DFT results

Calculations on Cs2SnCl2I2 [I4/mmm] (+1.6% biaxial strain in the (100) plane) with r²SCAN yield a lowest optical phonon at the zone centre (negative if imaginary) of -92.06 cm⁻¹. With HSE, we obtain for Sr2BaGa [P4mm] a lowest optical phonon at the zone centre (negative if imaginary) of 48.11 cm⁻¹. With r²SCAN, we obtain for InLaYAl [F-43m] a lowest optical phonon at the zone centre (negative if imaginary) of 124.4 cm⁻¹. Calculations on rhombohedral Bi [R-3m] (+3% uniaxial strain along [1-100], other dimensions held) with r²SCAN yield a lowest optical phonon at the zone centre (negative if imaginary) of 83.03 cm⁻¹. With SevenNet-0+D3(BJ) (machine-learned potential), we obtain for LuGa2N3 [Imm2] (on the lattice of LuAl2N3) a lowest optical phonon at the zone centre (negative if imaginary) of 104.2 cm⁻¹. With PET-OMat-S (machine-learned potential), we obtain for InGa3As3Sb [Pm] a lowest optical phonon at the zone centre (negative if imaginary) of 37.90 cm⁻¹. With PET-MAD-S 1.6 (machine-learned potential), we obtain for SrTiPt2In [I-4m2] (on the lattice of SrTiPt2Al) a lowest optical phonon at the zone centre (negative if imaginary) of 86.16 cm⁻¹. With GGA-PBEsol, we obtain for anti-CdCl2-type yttrium hypocarbide (+3% shear strain between [11-20] and [1-100]) a lowest optical phonon at the zone centre (negative if imaginary) of 134.4 cm⁻¹. Calculations on Cd2Fe3Si [R-3m] (+0.8% biaxial strain in the (0001) plane) with GGA-PBEsol yield a lowest optical phonon at the zone centre (negative if imaginary) of 125.7 cm⁻¹. With HSE, we obtain for LiIn2SbTe2 [I-4m2] (+0.75% biaxial strain in the (110) plane) a lowest optical phonon at the zone centre (negative if imaginary) of 41.53 cm⁻¹. Calculations on 2H graphite (carbon) (+1% uniaxial strain along [1-100]) with r²SCAN+rVV10 yield a lowest optical phonon at the zone centre (negative if imaginary) of 44.75 cm⁻¹. Calculations on MgTa2O6 (magnesium ditantalate) [C2/m] with GGA-PBEsol yield a lowest optical phonon at the zone centre (negative if imaginary) of -93.76 cm⁻¹, a mean electronic relative permittivity of 4.161 and a long-wavelength refractive index (mean over directions) of 2.040. In experiments on MgTa2O6 (P42/mnm), the refractive index is 2.18 (along c, direct focusing in a polarizing microscope). With optPBE-vdW, we obtain for EuOH [R-3m] a lowest optical phonon at the zone centre (negative if imaginary) of 97.33 cm⁻¹. With HISS, we obtain for HfTiVN3 [P3m1] a lowest optical phonon at the zone centre (negative if imaginary) of 121.7 cm⁻¹. Calculations on Li2TeI6 [R-3] with optB88-vdW yield a lowest optical phonon at the zone centre (negative if imaginary) of 47.52 cm⁻¹. Calculations on KTaO3 (potassium metatantalate) [Pm-3m] (+2% uniaxial strain along [111], other dimensions held) with PET-OMAD-S (machine-learned potential) yield a lowest optical phonon at the zone centre (negative if imaginary) of 47.40 cm⁻¹. Calculations on KTlSi [P-6m2] with GGA-PBEsol yield a lowest optical phonon at the zone centre (negative if imaginary) of -47.40 cm⁻¹. With r²SCAN, we obtain for tetragonal hafnium(IV) oxide (+1.8% shear strain between [001] and [110]) a lowest optical phonon at the zone centre (negative if imaginary) of 62.85 cm⁻¹. Calculations on GaBiS4 [Cmmm] with GGA-PBEsol yield a lowest optical phonon at the zone centre (negative if imaginary) of -95.40 cm⁻¹. Calculations on VFeBi [P63/mmc] with PET-OMat-S (machine-learned potential) yield a lowest optical phonon at the zone centre (negative if imaginary) of -41.15 cm⁻¹. With GGA-PBEsol, we obtain for Cd2Zn4Se4STe [P1] a lowest optical phonon at the zone centre (negative if imaginary) of 43.18 cm⁻¹. Calculations on Sc2BiSbO8 [Immm] with MACE-MPA-0 (machine-learned potential) yield a lowest optical phonon at the zone centre (negative if imaginary) of 76.06 cm⁻¹. With r²SCAN, we obtain for HfZr2Rh6Ga3 [Immm] (at 7.5 GPa) a lowest optical phonon at the zone centre (negative if imaginary) of 104.1 cm⁻¹. Calculations on Ti2HfRh3 [P4/mmm] with GGA-PBEsol yield a lowest optical phonon at the zone centre (negative if imaginary) of 72.01 cm⁻¹, a resistivity from phonons at 300 K (in the basal plane) of 39.41 μΩ cm, a resistivity from phonons at 300 K (along c) of 82.43 μΩ cm, an electron-phonon coupling constant λ of 0.622 and an electrons' mean free path at 300 K of 3.172 nm. Calculations on WC-type molybdenum monophosphide (+2% biaxial strain in the (11-20) plane, other dimensions held) with HISS yield a lowest optical phonon at the zone centre (negative if imaginary) of 399.2 cm⁻¹. With LDA, we obtain for GeAs2Te4 [R-3m] (-1.2% biaxial strain in the (0001) plane) a lowest optical phonon at the zone centre (negative if imaginary) of 27.65 cm⁻¹. Calculations on AgBiF4 [P4/mmm] with PET-OMAD-S (machine-learned potential) yield a lowest optical phonon at the zone centre (negative if imaginary) of 65.08 cm⁻¹. Calculations on Ba2ZnH6 [P-3m1] (+2.4% biaxial strain in the (0001) plane) with r²SCAN yield a lowest optical phonon at the zone centre (negative if imaginary) of 95.58 cm⁻¹, a mean electronic relative permittivity of 5.166 and a long-wavelength refractive index (mean over directions) of 2.273. With GGA-PBEsol, we obtain for Zn4SeS2Te [I-4] (+1% biaxial strain in the (100) plane) a lowest optical phonon at the zone centre (negative if imaginary) of 70.55 cm⁻¹, a mean electronic relative permittivity of 7.281 and a long-wavelength refractive index (mean over directions) of 2.698. Calculations on NaHTe [P21/m] with r²SCAN+D3(BJ) yield a lowest optical phonon at the zone centre (negative if imaginary) of 36.64 cm⁻¹, a mean electronic relative permittivity of 4.250 and a long-wavelength refractive index (mean over directions) of 2.061. Calculations on ZrCrAu8 [P4/m] with r²SCAN yield a lowest optical phonon at the zone centre (negative if imaginary) of 53.51 cm⁻¹. With r²SCAN, we obtain for BeZn3Te4 [P3m1] a lowest optical phonon at the zone centre (negative if imaginary) of 37.22 cm⁻¹.